Calculated properties

When RuRh4Al5 [P4/mmm, #123] is calculated with HSE, the cell volume per atom is 13.1 Å3/atom.

We ran r²SCAN on Sc3P2 [Pnma] and found that its cell volume per atom is 18.9 Å3/atom.

We ran HSE06+D3 on C4H7BrINS2 [Cc, #9] (-4.5% strain applied along the [100] axis) and found that its cell volume per atom is 14.5 Å3/atom. Measurements on unstrained C4H7BrINS2 (Cc) find a volume of 14.56 Å³/atom (293 K, diffraction).

When BaSrSiO3(CN2) [R3c, #161] is calculated with r²SCAN, the cell volume per atom is 17.3 Å3/atom.

We ran MACE-MPA-0 (machine-learned potential) on lanthanum diselenide [Immm, #71] ((010) biaxial strain, ε = +0.75%) and found that its cell volume per atom is 29.9 Å3/atom.

We ran r²SCAN on HfNiGe [Pnma] and found that its cell volume per atom is 15.1 Å3/atom.

When TiSnS4 [P-4m2, #115] is calculated with GGA-PBEsol, the cell volume per atom is 21.0 Å3/atom.

When Nb6InSn [Pm-3, #200] (+1% strain applied along the [001] axis) is calculated with GGA-PBEsol, the cell volume per atom is 18.3 Å3/atom.

When dysprosium ferrite orthoferrite is calculated with HSEsol, the cell volume per atom is 10.9 Å3/atom. As measured, it has a volume of 11.31 Å³/atom (293 K, diffraction).

When Sc2Pd3Si4 [Cmce] is calculated with r²SCAN, the cell volume per atom is 15.5 Å3/atom.

We ran r²SCAN on disodium tetrafluoroberyllate [P2_1/c, #14] and found that its cell volume per atom is 12.1 Å3/atom. Experiment gives it a volume of 12.51 Å³/atom (diffraction).

We ran r²SCAN on sodium aluminum hydroxycarbonate [Imma, #74] and found that its cell volume per atom is 9.7 Å3/atom. Measurements on it find a volume of 9.84 Å³/atom (diffraction).